Calculated properties

formula	space group	system	measured	theory	result
hcp Y	#194	-	-	PBE	near-Fermi-level density of states (DOS, window half-width ≈ 0.2 eV) 1.944 states/eV per atom; Fermi velocity averaged over the Fermi surface 2.595 10⁵ m/s; direction-averaged ω_p 3.952 eV; intraband plasma frequency ω_p (E ∥ ab) 3.315 eV; c-axis Drude plasma frequency 4.989 eV; direction-averaged ρλ 10.43 10⁻¹⁶ Ω m²
InPd₂Au	#156	-	-	PBEsol	near-Fermi-level density of states (DOS, window half-width ≈ 0.2 eV) 0.527 states/eV per atom; Fermi velocity averaged over the Fermi surface 5.323 10⁵ m/s; Hill shear modulus 26.13 GPa; Young's modulus (Voigt–Reuss–Hill average) 73.86 GPa; C11 151.4 GPa; C12 125.2 GPa
AlTi₂C MAX phase	-	-	-	LDA	near-Fermi-level density of states (DOS, window half-width ≈ 0.2 eV) 0.335 states/eV per atom
CrB-type VB	-	-	-	LDA	near-Fermi-level density of states (DOS, window half-width ≈ 0.2 eV) 0.295 states/eV per atom; Fermi velocity averaged over the Fermi surface 3.983 10⁵ m/s
AlB2-type ZrB₂	-	at 10 GPa	-	r2SCAN	near-Fermi-level density of states (DOS, window half-width ≈ 0.2 eV) 0.091 states/eV per atom; direction-averaged ω_p 4.677 eV; intraband plasma frequency ω_p (E ∥ ab) 4.750 eV; direction-averaged ρλ 22.16 10⁻¹⁶ Ω m²; (ρλ)_ab 21.49 10⁻¹⁶ Ω m²; c-axis resistivity scaling figure of merit (ρ_0λ) 23.64 10⁻¹⁶ Ω m²
CrTiSb₂	-	(10-10) surface slab, about 14 Å thick, with As for the outermost Sb	-	PBEsol	near-Fermi-level density of states (DOS, window half-width ≈ 0.2 eV) 0.595 states/eV per atom; DOS spin polarization near E_F 8.17 %; largest atomic spin magnetic moment 2.678 μB
TiNaS₂	#166	-	-	LDA	near-Fermi-level density of states (DOS, window half-width ≈ 0.2 eV) 0.599 states/eV per atom; Fermi velocity averaged over the Fermi surface 3.216 10⁵ m/s
BiV₆Sb	#187	+3% biaxial strain in the (11-20) plane, other dimensions held	-	PBEsol	near-Fermi-level density of states (DOS, window half-width ≈ 0.2 eV) 0.834 states/eV per atom
Ni₃CoB₂	#42	-	-	PBEsol	near-Fermi-level density of states (DOS, window half-width ≈ 0.2 eV) 0.730 states/eV per atom; DOS spin polarization near E_F -15.83 %; largest atomic spin magnetic moment 0.671 μB
MoVC	#160	-	-	PBEsol	near-Fermi-level density of states (DOS, window half-width ≈ 0.2 eV) 0.786 states/eV per atom; Fermi velocity averaged over the Fermi surface 3.581 10⁵ m/s; C11 450.7 GPa; C12 138.5 GPa; C13 165.7 GPa; C33 446.0 GPa
L21 AlCu₂Zr	-	-	-	PBEsol	near-Fermi-level density of states (DOS, window half-width ≈ 0.2 eV) 0.311 states/eV per atom; Fermi velocity averaged over the Fermi surface 7.181 10⁵ m/s; Hill shear modulus 52.07 GPa; Young's modulus (Voigt–Reuss–Hill average) 139.2 GPa; C11 187.9 GPa; C12 119.7 GPa
bct Sn	I4/mmm	-	-	LDA+SOC	near-Fermi-level density of states (DOS, window half-width ≈ 0.2 eV) 0.532 states/eV per atom; Fermi velocity averaged over the Fermi surface 14.89 10⁵ m/s
SrSi	#63	-	-	RPBE	near-Fermi-level density of states (DOS, window half-width ≈ 0.2 eV) 0.361 states/eV per atom; Fermi velocity averaged over the Fermi surface 4.109 10⁵ m/s
Ag2CuSn	Pmn21	-	-	LDA	near-Fermi-level density of states (DOS, window half-width ≈ 0.2 eV) 0.260 states/eV per atom
VRe₂S₄Se₂	-	isolated sheet	-	PBE	near-Fermi-level density of states (DOS, window half-width ≈ 0.2 eV) 0.405 states/eV per atom
AuSc	#221	-	-	SCAN	near-Fermi-level density of states (DOS, window half-width ≈ 0.2 eV) 0.553 states/eV per atom; Fermi velocity averaged over the Fermi surface 6.842 10⁵ m/s
body-centered cubic Ta	-	+1% biaxial strain in the (001) plane	unstrained Ta (Im-3m): plasma energy 7.2 eV (295 K, Drude fit), plasma energy 6.2 eV	r2SCAN	near-Fermi-level density of states (DOS, window half-width ≈ 0.2 eV) 1.268 states/eV per atom; Fermi velocity averaged over the Fermi surface 6.095 10⁵ m/s; direction-averaged ω_p 8.758 eV; intraband plasma frequency ω_p (E ∥ ab) 8.666 eV; c-axis Drude plasma frequency 8.937 eV; direction-averaged ρλ 4.378 10⁻¹⁶ Ω m²
Ti2HfCN2	P3m1	-	-	PBEsol	near-Fermi-level density of states (DOS, window half-width ≈ 0.2 eV) 0.355 states/eV per atom; Hill shear modulus 191.0 GPa; Young's modulus (Voigt–Reuss–Hill average) 465.5 GPa; C11 519.1 GPa; C12 139.6 GPa; C13 166.4 GPa
RuNb₂C	#194	-	-	AM05	near-Fermi-level density of states (DOS, window half-width ≈ 0.2 eV) 0.616 states/eV per atom
cubic NbC	-	+1% biaxial strain in the (001) plane	-	PBE	near-Fermi-level density of states (DOS, window half-width ≈ 0.2 eV) 0.378 states/eV per atom; Fermi velocity averaged over the Fermi surface 7.921 10⁵ m/s; direction-averaged ω_p 7.333 eV; intraband plasma frequency ω_p (E ∥ ab) 7.329 eV; c-axis Drude plasma frequency 7.343 eV; direction-averaged ρλ 7.304 10⁻¹⁶ Ω m²
cubic Laves phase Pt₂Y	-	-	-	LDA	near-Fermi-level density of states (DOS, window half-width ≈ 0.2 eV) 0.532 states/eV per atom
B2 CoAl	Pm-3m	-	Young's modulus 300 GPa (B2, 250 K)	PBEsol	near-Fermi-level density of states (DOS, window half-width ≈ 0.2 eV) 0.413 states/eV per atom; Fermi velocity averaged over the Fermi surface 3.267 10⁵ m/s; Hill shear modulus 118.9 GPa; Young's modulus (Voigt–Reuss–Hill average) 296.2 GPa; C11 303.3 GPa; C12 139.7 GPa
ScCuSn	F-43m	-	-	rSCAN	near-Fermi-level density of states (DOS, window half-width ≈ 0.2 eV) 0.140 states/eV per atom
Ti₂NiRh	#123	on the lattice of RhNiAl2	-	r2SCAN	near-Fermi-level density of states (DOS, window half-width ≈ 0.2 eV) 1.112 states/eV per atom
Cu₂Sn	#139	-	-	r2SCAN	near-Fermi-level density of states (DOS, window half-width ≈ 0.2 eV) 0.256 states/eV per atom; Fermi velocity averaged over the Fermi surface 11.47 10⁵ m/s
AuGa2	Fm-3m	-	-	PBE	near-Fermi-level density of states (DOS, window half-width ≈ 0.2 eV) 0.326 states/eV per atom; Fermi velocity averaged over the Fermi surface 11.34 10⁵ m/s; Hill shear modulus 15.82 GPa; Young's modulus (Voigt–Reuss–Hill average) 44.02 GPa; C11 80.67 GPa; C12 60.77 GPa
Ti₃Ag	#139	-	-	r2SCAN	near-Fermi-level density of states (DOS, window half-width ≈ 0.2 eV) 1.367 states/eV per atom; Fermi velocity averaged over the Fermi surface 2.090 10⁵ m/s
HfTaCN	P4/mmm	-	-	SCAN	near-Fermi-level density of states (DOS, window half-width ≈ 0.2 eV) 0.305 states/eV per atom; Fermi velocity averaged over the Fermi surface 9.378 10⁵ m/s
TiBaS₃	#221	-	-	SCAN	near-Fermi-level density of states (DOS, window half-width ≈ 0.2 eV) 0.155 states/eV per atom; relative energy E_rel (reference: Amm2 structure) 8.09 meV atom⁻¹
Ti2CGe MAX phase	P63/mmc	-	-	PBE	near-Fermi-level density of states (DOS, window half-width ≈ 0.2 eV) 0.411 states/eV per atom
Al₅WTaTi	#123	-	-	r2SCAN	near-Fermi-level density of states (DOS, window half-width ≈ 0.2 eV) 0.457 states/eV per atom
Ti₂CN	#166	-	-	LDA	near-Fermi-level density of states (DOS, window half-width ≈ 0.2 eV) 0.314 states/eV per atom; Fermi velocity averaged over the Fermi surface 6.255 10⁵ m/s